Computed values

crystal & symmetry & system & theory & result & expt. \\
\hline
barium manganese tin oxide Ba3MnSn2O9 & P-3m1 & - & r²SCAN+U & bulk modulus B_0 160 GPa & - \\
rubidium gadolinium iridium oxide Rb2GdIrO6 & Fm-3m & - & r2SCAN meta-GGA & absorption cross section per unit volume of a small sphere in water from 400 to 700 nm 33 μm²/μm³; absorption cross section per unit volume of a small sphere in water from 700 to 1350 nm 6.8 μm²/μm³ & - \\
DyFe3(BO3)4 & P3121 & - & r²SCAN+U & mean net atomic charge of Dy from Bader analysis 2.29 e; mean net atomic charge of Fe from Bader analysis 2.02 e; mean net atomic charge of B from Bader analysis 2.42 e; mean net atomic charge of O from Bader analysis -1.50 e & - \\
Li4CuAt5 & R3m & - & r²SCAN+rVV10 & Cu 3d orbital occupancy per atom 9.9; Cu 3d-band center vs. VBM (occupied states) -1.25 eV; At 6p orbital occupancy per atom 5.6; At 6p-band center vs. VBM (occupied states) -2.69 eV & - \\
Na3PO4 & Pmn21 & - & an optimally tuned hybrid & calculated band gap 8.6 eV & - \\
C12H11Br2HgN9O & P-1 & - & r²SCAN+rVV10 & average volume of mercury atoms by Bader partitioning 23.6 Å3; average volume of carbon atoms by Bader partitioning 9.1 Å3; average volume of oxygen atoms by Bader partitioning 21.3 Å3; average volume of nitrogen atoms by Bader partitioning 13.0 Å3; average volume of hydrogen atoms by Bader partitioning 5.5 Å3; average volume of bromine atoms by Bader partitioning 40.0 Å3 & - \\
cesium nickel scandium fluoride CsNiScF6 & Imma & - & r²SCAN+U & Cs 5p orbital occupancy per atom 6.0; Cs 5p-band center vs. VBM (occupied states) -6.36 eV; Ni 3d orbital occupancy per atom 8.1; Ni 3d-band center vs. VBM (occupied states) -1.63 eV; Sc 3d orbital occupancy per atom 1.0; Sc 3d-band center vs. VBM (occupied states) -4.20 eV & - \\
MgAl3SiP5 & C222 & - & r²SCAN+rVV10 & volumetric mass density 2.33 g/cm³; energy above the convex hull of competing phases 37 meV atom⁻¹; E_coh 4.17 eV/atom & - \\
BaCaSiS4 & P21/m & - & r²SCAN+rVV10 & Ba 5p orbital occupancy per atom 6.0; Ba 5p-band center vs. VBM (occupied states) -12.16 eV; Si 3p orbital occupancy per atom 2.3; S 3p orbital occupancy per atom 5.0; S 3p-band center vs. VBM (occupied states) -1.97 eV & - \\
titanium niobium carbide Ti5NbC4 & C2/m & Ni interstitial (Ni(i)) & r2SCAN meta-GGA & binding energy (BE) of one additional Ni atom -1.69 eV; lattice volume expansion due to a single nickel interstitial 9.4 Å3; ΔM_tot of the cell on adding one Ni atom -0.46 μB & - \\
α-MgSO4 & - & F-for-O substitution (F(O)), Wyckoff site 8f, x = 0, y = 0.25, z = 0.06 & DD-RSH-CAM & transition level ε(+/-) measured from the VBM 5.80 eV; transition level ε(+/-) measured down from the CBM 4.90 eV & - \\
Ag3ClF4 & Cc & - & r²SCAN shifted to the HSE06 gap & long-wavelength refractive index 3.75; high-frequency dielectric constant 14.1; birefringence in the long-wavelength limit 2.048; optical anisotropy Δn (589 nm) 1.089; threshold energy for direct absorption of 1 per micrometer 0.87 eV & - \\
GaSiPS & P3m1 & - & r²SCAN+rVV10 and r²SCAN & mean longitudinal optical phonon energy 45 meV & - \\
NaBa3NbO6 & R-3c & - & r2SCAN meta-GGA & Na-site V_zz -1.68 ×10²¹ V/m²; η_Q(Na) 0.00; magnitude of the Na quadrupole coupling constant 4.23 MHz; highest-frequency Na NQR line 2.12 MHz; Ba-site V_zz -12.4 ×10²¹ V/m²; η_Q(Ba) 0.59 & - \\
BaEuCu2S2F2 & P4mm & - & r²SCAN shifted to the HSE06 gap & long-wavelength refractive index 2.24; high-frequency dielectric constant 5.01; refractive index at 589 nm 2.36; birefringence in the long-wavelength limit 0.120; optical anisotropy Δn (589 nm) 0.170; threshold energy for direct absorption of 1 per micrometer 2.45 eV & - \\
calcium cobalt rhodium oxide CaCo3Rh4O12 & Im-3 & - & r²SCAN+U & cell volume per atom 10 A^3/atom & - \\
Ruddlesden-Popper Sr3Mo2O7 & I4/mmm & - & r2SCAN meta-GGA & ΔE_f -2.7 eV/atom & - \\
Mo-Pt compound MoPt & Pmma & (001)-plane biaxial strain: +3% & PET-MAD-S 1.6 (machine-learned potential) & strain energy 43.95 meV atom⁻¹; direction-averaged in-plane stress σ_ip (positive for tension) 14.72 GPa & - \\
CaAl2Te4 & P4/nbm & Te on Al's site, site 2d at 0.75 0.25 0.5 & r²SCAN+rVV10 with HSE06 band edges & zero-phonon line (ZPL) for hole capture at q = 0 0.99 eV; lattice reorganization energy λ (h⁺ capture, initial q = 0) 0.42 eV; mean phonon energy ħω for hole capture at q = 0 15 meV; Huang–Rhys factor (lower bound) for hole capture in the 0 charge state 28.3; classical hole capture barrier from the configuration coordinate diagram (initial charge 0) 0.20 eV; emission maximum assuming radiative hole capture by a center of charge 0 0.58 eV & - \\
La3Sb2Te & P-3m1 & - & r2SCAN meta-GGA & lowest zone-centre optic mode frequency (negative when imaginary) 67.71 cm^-1 & - \\
ordered Zn0.125Hg0.875Se0.25Te0.5S0.25 & P1 & - & SevenNet-l3i5+D3(BJ) (machine-learned potential) & cell volume per atom 29 A^3/atom & - \\
Ca2Rh2As & C2/c & - & r2SCAN meta-GGA & Rh 4d orbital occupancy per atom 8.7; DOS-weighted average of E − E_F over occupied Rh 4d states -2.19 eV; As 4s orbital occupancy per atom 1.7; DOS-weighted average of E − E_F over occupied As 4s states -11.76 eV; As 4p orbital occupancy per atom 3.8; DOS-weighted average of E − E_F over occupied As 4p states -4.13 eV & - \\
W8NbMo & P-1 & -4.5% biaxial strain in the (001) plane & GGA-PBEsol & lowest zone-centre optic mode frequency (negative when imaginary) 137.3 cm^-1 & - \\
La & I4/mmm & - & DFT-LDA & cell volume per atom 32 A^3/atom & La (Fm-3m): volume = 37.13 Å³/atom (diffraction) \\